Simulation summary

Crystal & Symmetry & System & Theory & Remark & top zone-centre optical mode [cm⁻¹] & experiment \\
\hline
CdZnSSe & P3m1 & - & DFT (PBEsol) & without LO-TO splitting & 278 & - \\
YSr$_2$SbO$_6$ & R$\bar{3}$, No. 148 & - & DFT (r2SCAN) & without LO-TO splitting & 757 & - \\
rock-salt cesium fluoride & - & - & DFT (LDA) & without LO-TO splitting & 139 & CsF (Fm-3m): highest zone-centre phonon 127 cm⁻¹ (film, far-infrared transmission) \\
TaP (tantalum phosphide) & I4$_1$md, No. 109 & external pressure of 4 GPa & DFT (PBEsol) & without LO-TO splitting & 418 & TaP (non-centrosymmetric body-centred tetragonal (NbAs type), I41md) at ambient pressure: highest zone-centre phonon 410.9 cm⁻¹ (single crystal, 300 K, polarized micro-Raman) \\